First-principles data

formula & symmetry & system & functional & average volume per atom [Å3/atom] & experiment \\
\hline
intermetallic LaNiZn & P6̄2m & - & r2SCAN & 19.7 & - \\
ordered Ga₀.₅Al₀.₅N & Pmn2₁ & at a pressure of 4 GPa & SevenNet-l3i5+D3(BJ) (machine-learned potential) & 10.7 & - \\
BeSO4 & I-4 & +2.4% biaxial strain in the (001) plane & PET-MAD-S 1.6 (machine-learned potential) & 12.1 & unstrained BeSO4 (I-4): volume 11.59 Å³/atom (diffraction) \\
CaSn & P4/mmm & - & r2SCAN & 27.7 & - \\
K₂Al₂As₂O₇ & Cm & - & r2SCAN+rVV10 & 16.4 & - \\
Cs3FeCl5 & Cmcm & - & r2SCAN+rVV10 & 30.4 & - \\
CsRb2LuF6 & Fm-3m & - & r2SCAN & 23.4 & - \\
ordered HgTe₀.₇₅Se₀.₂₅ & P4̄3m & - & PBE & 35.4 & - \\